DFT (r2SCAN) gives Na5WO4N (space group Cmc21) a calculated energy band gap of 3.72 eV. DFT (LDA) gives Nb12WO33 (space group C2) (-1% biaxial strain in the (100) plane) a calculated energy band gap of 1.97 eV. r²SCAN0 predicts that CsNbO<sub>3</sub> (space group R3m) has a calculated energy band gap of 5.79 eV. M08-SO predicts that MgTlO<sub>6</sub>I (space group P312) (under 12 GPa) has a calculated energy band gap of 5.56 eV. WC gives InCuSb (space group F-43m) a calculated energy band gap of 0.00 eV. hybrid DFT (HSE06) predicts that Hf<sub>3</sub>Ga<sub>2</sub> (space group P4/mbm) ((001) biaxial strain, ε = +3%) has a calculated energy band gap of 0.00 eV. hybrid DFT (HSE06) gives Ba<sub>2</sub>Sr<sub>3</sub>Nb<sub>10</sub>O<sub>30</sub> (space group P1) a calculated energy band gap of 3.62 eV. As measured, Sr0.6Ba0.4Nb2O6 (alloy, tetragonal tungsten bronze, P4bm) has an optical gap of 3.85 eV (single crystal, spectroscopic ellipsometry). hybrid DFT (HSE06) predicts that LiPuZrSe<sub>4</sub> (space group Imma) has a calculated energy band gap of 0.98 eV. hybrid DFT (HSE06) predicts that HfVRhAl (space group F-43m) has a calculated energy band gap of 1.19 eV. r²SCAN+SOC predicts that Ba<sub>2</sub>Au (space group P-3m1) ([11-20]–[0001] shear strain: +1.5%) has a calculated energy band gap of 0.00 eV. DFT (r2SCAN) gives Li2TlIO6 (space group R3) a calculated energy band gap of 1.48 eV. hybrid DFT (HSE06) predicts that Zr<sub>4</sub>O<sub>5</sub>N<sub>2</sub> (space group I4cm) has a calculated energy band gap of 3.62 eV. hybrid DFT (HSE06) predicts that Cu<sub>2</sub>ZnO<sub>4</sub> (space group P-1) has a calculated energy band gap of 1.77 eV. hybrid DFT (HSE06) predicts that BaV<sub>2</sub>PbO<sub>6</sub> (space group P4/mmm) has a calculated energy band gap of 0.00 eV. DFT (LDA) predicts that a (0001) film of Mg<sub>6</sub>Ir<sub>2</sub>Rh (with a thickness of about 8 Å, orientation given in the ordered crystal's own axes) has a calculated energy band gap of 0.00 eV. DFT (r2SCAN) predicts that Ta<sub>8</sub>MnMo (space group P-1) (under 7.5 GPa) has a calculated energy band gap of 0.00 eV. hybrid DFT (HSE06) gives S<sub>5</sub>I<sub>2</sub>O<sub>18</sub> (space group C2/c) a calculated energy band gap of 4.36 eV. PBEsol+DMFT gives hcp Ti ([11-20]–[1-100] shear strain: +3%) a calculated energy band gap of 0.00 eV. Experiment gives unstrained Ti (P63/mmc) a band gap of 0 eV (a metal, no gap). PBEsol+DMFT gives CuAg3V4O12 (space group Immm) a calculated energy band gap of 0.00 eV. hybrid DFT (HSE06) gives ilmenite-type LiAsO<sub>3</sub> a calculated energy band gap of 6.01 eV. DFT (r2SCAN) gives SrCaMg<sub>2</sub>Ni (space group P4/mmm) a calculated energy band gap of 0.00 eV. hybrid DFT (HSE06) gives Al<sub>3</sub>BP<sub>3</sub>As (space group Pmm2) ((001) biaxial strain, ε<sub>∥</sub> = +1.5%, ε<sub>⊥</sub> = 0) a calculated energy band gap of 1.57 eV. DFT (r2SCAN) predicts that Hf<sub>2</sub>VIr<sub>3</sub> (space group R-3m) has a calculated energy band gap of 0.00 eV. DD-RSH-CAM predicts that ordered MgSe<sub>0.5</sub>S<sub>0.5</sub> (space group P4/mmm) (1/1 SL) has a calculated energy band gap of 3.34 eV. HSE06+D3 predicts that ScCl<sub>3</sub> (space group R-3) has a calculated energy band gap of 5.36 eV. DFT (r2SCAN) gives IrNi<sub>2</sub>InC (space group P4/mmm) a calculated energy band gap of 0.00 eV. r²SCAN+D3(BJ) gives C<sub>8</sub>H<sub>7</sub>ClO<sub>2</sub>Ru (space group P-1) ((001) biaxial strain, ε<sub>∥</sub> = +3%, ε<sub>⊥</sub> = 0) a calculated energy band gap of 2.95 eV. HSEsol gives Hf<sub>2</sub>TiNb<sub>3</sub>O<sub>9</sub>N<sub>3</sub> (space group P2<sub>1</sub>) a calculated energy band gap of 3.60 eV. r²SCAN+U predicts that ZnCoGe<sub>2</sub>O<sub>6</sub> (space group P2<sub>1</sub>/c) has a calculated energy band gap of 2.26 eV. hybrid DFT (HSE06) predicts that GdSF (space group P4/nmm) has a calculated energy band gap of 2.24 eV. In experiments on it, the band gap is 2.53 eV (optical absorption edge). PBE0 predicts that FeTe<sub>2</sub>O<sub>5</sub>Br (space group P2<sub>1</sub>/c) has a calculated energy band gap of 3.58 eV. SG4 gives C6H18Si2Se (space group C2/c) a calculated energy band gap of 4.34 eV.